Q: What does PBEsol give for LaAlC in Cmcm, #63?
A: The enthalpy of formation is -0.25 eV/atom.

Task: estimate the r²SCAN+U result for Rb2KUCl6 in C2/m.
Answer: enthalpy of formation -2.27 eV/atom

Q: What does r2SCAN give for NaBiO3 in R3c?
A: The enthalpy of formation is -1.23 eV/atom.

Q: What does r2SCAN give for HfZr3N2 in P-3m1, #164?
A: The enthalpy of formation is -1.35 eV/atom.

Task: estimate the r2SCAN result for Ta3ReRu in P4/mmm, #123.
Answer: enthalpy of formation -0.37 eV/atom

Q: What does LDA give for AgCu4Sn in F-43m, #216?
A: The enthalpy of formation is 0.02 eV/atom.

Q: What does r2SCAN give for MnCu5In2 in P4/mmm, #123?
A: The enthalpy of formation is -0.01 eV/atom.

Q: What does PBEsol give for In3AlNAs3 in P3m1?
A: The enthalpy of formation is -0.05 eV/atom.

Task: estimate the r2SCAN result for Ba3Cu2O5 in Immm.
Answer: enthalpy of formation -2.03 eV/atom

Task: estimate the r2SCAN result for ZrFe4B2 in P42/mnm.
Answer: enthalpy of formation -0.30 eV/atom

Q: What does r²SCAN+rVV10 give for CsCl-type lead telluride?
A: The enthalpy of formation is -0.24 eV/atom.
Experimentally, PbTe (Fm-3m) has a formation enthalpy of -69.1 kJ/mol.

Q: What does PBEsol give for TaPdGe in P-62m?
A: The enthalpy of formation is -0.40 eV/atom.

Q: What does vdW-DF-cx give for PdAu3S8 in P2/m?
A: The enthalpy of formation is -0.01 eV/atom.

Q: What does AM05+SOC give for Zn2In in Pmmn (remark: doubtful: it includes the strain energy of another functional's geometry)?
A: The enthalpy of formation is 0.14 eV/atom.

Task: estimate the r2SCAN result for PtHg in P63/mmc, #194.
Answer: enthalpy of formation 0.07 eV/atom
As measured, PtHg (P4/mmm) has a formation enthalpy of -18.4 kJ/mol (quoted).

Q: What does r2SCAN give for TiNb4Mo3 in P4/mmm, #123?
A: The enthalpy of formation is -0.09 eV/atom.